DFT results

Within optB88-vdW, Ag3PS4 [I-42m] is found to have a calculated smallest direct gap of 1.283 eV. In experiments on Ag3PS4 (Pmn21), the optical gap is 2.43 eV (at room temperature, by diffuse reflectance).

Cr2RhB2 [Immm] was studied in r²SCAN, where its mean interband ε″ (800–2500 nm) equals 25.